First-principles data

Compound  Symmetry  System  Functional  Volume per atom [Å3/atom]  experiment
Ti3Rh2  P4/mmm  -  r2SCAN meta-GGA  15  -
tetragonal Cs2ThIBr5  I4mm  -  r²SCAN+rVV10  40  -
GeO2  C2/c  -  HSE06 hybrid DFT  14  GeO2 (P42/mnm): volume = 9.26 Å³/atom (diffraction)
La6CoRh2Pt  R3  -  r2SCAN meta-GGA  29  -
orthorhombic Rb2Mo2O7  Ama2  -  r2SCAN meta-GGA  18  volume = 17.76 Å³/atom (293 K, diffraction)
tetragonal Y2CoIn8  P4/mmm  -  r2SCAN meta-GGA  23  -
orthorhombic ZrSnGe2O8  Cmmm  superlattice, 2/2 stacking  rigid-ion Morse (force field)  11  -
triclinic Li2Na2ZrS3Se  P1  -  PET-OMat-S (machine-learned potential)  27  -